formula & symmetry & case & lab value & theory & theoretical smallest direct gap [eV] \\
\hline
perovskite KZnF$_{3}$ & Pm$\bar{3}$m & - & - & r²SCAN & 6.554 \\
AlN & Fm-3m & -3% uniaxial strain along [110] & AlN (F-43m): smallest direct gap = 5.93 eV (film, spectroscopic ellipsometry) & GGA-PBEsol & 5.761 \\
monoclinic Al1 La1 S1 Se1 & Pm & - & - & GGA-PBEsol & 0.739 \\
cubic Au1 Ga1 Ti1 & F$\bar{4}$3m & (001) plane strained biaxially by -1.2% & - & TPSSh & 1.195 \\
tetragonal ordered Cd$_{0.5}$Zn$_{0.5}$Se$_{0.25}$Te$_{0.75}$ & P$\bar{4}$m2 & - & - & vdW-DF & 0.510 \\
Sr2Bi2O7 & Imma & +0.5% biaxial strain in the (010) plane & - & M08-SO & 4.231 \\
orthorhombic ordered Mg$_{0.25}$Zn$_{0.75}$S$_{0.75}$Se$_{0.25}$ & Amm2 & - & - & LDA & 1.700 \\
trigonal ordered In$_{0.25}$Al$_{0.75}$P$_{0.75}$Sb$_{0.25}$ & P3m1 & in the InGa$_{3}$P$_{3}$Sb lattice & - & HSE06 & 1.059 \\
TiP2O6F2 & P-3m1 & +1.5% biaxial strain in the (0001) plane, other dimensions held & - & DD-RSH-CAM & 6.546 \\
tetragonal Ag6 Ge1 O8 S1 & I4$_{1}$/amd & shear strain of +1.5% between the [100] and [001] directions & - & HSE06 & 0.792 \\
orthorhombic Cd1 Pb2 S3 & Immm & - & - & r²SCAN & 1.578 \\
orthorhombic ordered Cd$_{0.75}$Zn$_{0.25}$Te & Amm2 & uniaxially strained by -1.5% along [100] & - & GGA-PBEsol & 0.609 \\
chalcopyrite BeSiN$_{2}$ & - & (110) plane strained biaxially by -1% & - & HSE06 & 4.812 \\
tetragonal ordered CuIn$_{0.5}$Al$_{0.5}$Te$_{2}$ & I$\bar{4}$ & (1 0 0) facet, film thickness 15.2 Å & - & HSE06 & 1.772 \\
tetragonal Al1 B1 Ga2 N4 & P$\bar{4}$2m & - & - & HSE06 & 4.275 \\
trigonal Al1 O3 Sn1 & P$\bar{3}$1m & in the AlGeO$_{3}$ lattice & - & DSH+SOC & 5.652 \\
InAl3AsSb3 & Pmm2 & - & - & GGA-PBEsol & 0.524 \\
AlGeP & R3m & - & - & optB88-vdW & 1.036 \\
monoclinic La2 O7 Si2 & C2/m & - & - & HISS & 7.155 \\
rhombohedral Nb2 O8 Pb3 & R$\bar{3}$m & in the Ba$_{3}$Nb$_{2}$O$_{8}$ lattice & - & HSE06 & 4.431 \\
cubic Au1 Ba2 P1 & Fm$\bar{3}$m & (111) plane strained biaxially by -1.5% & - & HSE06 & 1.306 \\
cubic Al1 O4 V1 & F$\bar{4}$3m & - & - & HISS & 6.031 \\
rhombohedral F6 Li1 Sb1 & R$\bar{3}$ & - & - & HISS+SOC & 9.035 \\
rhombohedral Al10 Mg1 O16 & R3m & - & - & PBE0 & 7.483 \\